Calculated properties

formula  space group  system  experimental value  functional  remark  result
BaCa2MnPHF4  R3m  (0001) surface  -  r2SCAN  -  surface energy per unit area 0.4 J/m^2
InSnCl₃  R-3, No. 148  -  -  r²SCAN+rVV10 shifted to the HSE06 gap  -  photon energy at which the direct absorption coefficient reaches 1 μm⁻¹ 3.39 eV; computed absorption onset relative to the band gap 0.03 eV; photon energy at which the direct absorption coefficient reaches 10 μm⁻¹ 3.58 eV; α_dir(589 nm) 0.00 per μm; ideal solar cell efficiency for a 0.5 μm thick absorber with direct absorption only 1.7 %
Li2SrSiSe4  I-42m  -  -  r2SCAN  -  minimum Si–Se interatomic distance 2.28 Å; minimum Li–Se interatomic distance 2.59 Å; minimum Sr–Se interatomic distance 3.25 Å
CdZn₄S₃Te₂  R3m, No. 160  +0.75% biaxial strain in the (11-20) plane  -  PBEsol  -  atomic volume 24 Å3/atom
NiCoS₄  P2₁/c, No. 14  double counting: fixed, bands: r2scan, kelvin: 600  -  r²SCAN+DMFT at 600 K with a fixed double counting  -  minimum of the magnetic-ion character at the VBM and at the CBM (DMFT, 0 if gapless or if the gap is set by a wide band) 0.00 %
RbNi(SeO₄)₂  R-3, No. 148  -  -  HSE06  -  computed electronic band gap 2.3 eV
FeAl₅  I4/mcm, No. 140  neutral aluminum-on-iron antisite defect, 24-atom cell, Al-rich  -  r2SCAN  -  E_f 0.7 eV
non-crystalline lanthanum-aluminum-oxygen (20 at.% La, 20 at.% Al and 60 at.% O)  -  fluorine dopant on an oxygen site  -  HSE06  this method missed its lab check; a learned potential made the glass; only 2 of 6 sites gave a value  standard deviation of the vertical 0 → +1 trap level above the valence band edge, taken over sites 0.84 eV
CaMgSbI  -  sheet, two layers, parallel, I over Sb  -  HSE06+D3  -  computed electronic band gap 2.1 eV
Ti5SnSi2  I4/mcm  -  -  r2SCAN  -  atomic volume 17 Å3/atom
NbVPd₂  P4/mmm, No. 123  -  -  r2SCAN  -  reflectance at a wavelength of 450 nm 53 %; reflectance at a wavelength of 550 nm 61 %; reflectance at a wavelength of 633 nm 63 %; reflectance at a wavelength of 650 nm 63 %
(001)-oriented La₃PSe₂ surface  Immm, No. 71  12.8 Å film  -  HSEsol  -  computed electronic band gap 0.0 eV
SrLa₃V₄O₁₆  P-4m2, No. 115  -  -  r2SCAN  -  occupation n_5d per La atom 1.1; normalized first moment of the occupied La 5d projected density of states about EF -2.33 eV; occupation n_4f per La atom 0.2; normalized first moment of the occupied La 4f projected density of states about EF -1.42 eV; occupation n_3d per V atom 2.9; normalized first moment of the occupied V 3d projected density of states about EF -2.75 eV
Fe₅Co₃PtNi  P4mm, No. 99  -  -  r2SCAN  -  magnetic moment per atom 2.1 μB/atom
Cs₅Cr₂S₆  P1, No. 1  -  -  r²SCAN+rVV10  -  mean Bader charge on cesium atoms 0.80 e; mean Bader charge on chromium atoms 1.34 e; mean Bader charge on sulfur atoms -1.11 e
Pt₂AgGa  P4/mmm, No. 123  -  -  HSE06  -  C13 135.4 GPa; C33 214.4 GPa; C44 63.12 GPa; Poisson's ratio (Voigt–Reuss–Hill average) 0.345; aggregate compressional wave velocity VP 4.003 km/s; isotropic aggregate VS 1.945 km/s
VCr3  Immm  -  -  r2SCAN  -  bare Drude plasma energy 4.65 eV; lowest unscreened intraband plasma energy over electric-field directions 3.96 eV; lowest plasmon energy 10.10 eV; solar absorptance of an opaque sample 46 %; visible light transmittance of a 10 nm film 12 %; spectral width of the indefinite-permittivity range 0.00 eV
TaWS4  Pmmn  sheet, 1 layer  -  r²SCAN+D3(BJ)  -  cleavage energy 0.5 J/m^2
YAsS  I4/mmm  -  -  r2SCAN  -  PDOS(EF) of yttrium 4d orbitals per eV per atom of Y 0.017; PDOS(EF) of arsenic 4s orbitals per eV per atom of As 0.027; PDOS(EF) of arsenic 4p orbitals per eV per atom of As 0.19; PDOS(EF) of sulfur 3p orbitals per eV per atom of S 0.010
Al3BP3As  Pmm2  -0.5% biaxial strain in the (001) plane  -  r2SCAN  -  computed electronic band gap 1.0 eV
xenotime-type ScPO₄  -  at 600 K  -  r2SCAN  -  third-order anharmonic force in classically sampled thermal configurations as a percent of the harmonic force 18; 4ph percentage of the scattering rate of heat-carrying modes 13; wave-like tunneling share of κL in percent 10
BaYbI4  P2/m  -  -  r²SCAN+rVV10  -  atomic volume 45 Å3/atom
PrNi₅  P6/mmm, No. 191  +1.6% biaxial strain in the (0001) plane  -  PBEsol  doubtful  magnetic moment per atom 0.0 μB/atom
reidite (ZrSiO₄)  -  vanadium dopant on a silicon site, 1 in 4  -  r²SCAN+D3(BJ)-ATM  -  computed electronic gap between occupied and empty levels 0.763 eV
Y4O4S3  Amm2  at 600 K  -  r2SCAN  -  median mean free path of heat-carrying phonons 9.0 nm; thermal-conductivity-weighted median phonon group velocity 3.1 km/s; median heat-carrier lifetime 3.0 ps
La₂OS₂  Ibam, No. 72  -  -  r2SCAN  -  static k value 21
MgScAlO₄  R3m, No. 160  -  MgScAlO4 (R-3m): refractive index 1.7489 (at 1690 nm, along c, Mueller-matrix ellipsometry)  G0W0+BSE  -  binding energy of the first direct exciton 0.998 eV; lowest bright exciton energy 5.703 eV; n_BSE(589 nm) 1.836
V₅Ga₃  I4/mcm, No. 140  -  -  r2SCAN  -  magnetic moment per atom 0.0 μB/atom
TaNb₆Mo  Cmmm, No. 65  -  -  r2SCAN  -  44 component of the elastic stiffness tensor in Voigt notation 65.1 GPa; 55 component of the elastic stiffness tensor in Voigt notation 26.0 GPa; 66 component of the elastic stiffness tensor in Voigt notation 17.6 GPa
NaPuSn2Cl8  P-1  -  -  r²SCAN+rVV10  -  computed minimum vertical gap between the valence and conduction bands 1.10 eV
cubic perovskite BaNbO₃  -  +1% biaxial strain in the (111) plane  -  PBEsol+DMFT  -  long-time d-shell moment in the paramagnet (maximum over sites) 0.211 μB; largest instantaneous d-electron local moment 1.490 μB; quasiparticle mass enhancement 1/Z 1.252
CuMgCoF6  C2/c  at 300 K  -  r²SCAN+U  -  frequency below which phonons contribute 50% of κL in 100 nm grains 83 1/cm; frequency below which phonons contribute 90% of κL in 100 nm grains 234 1/cm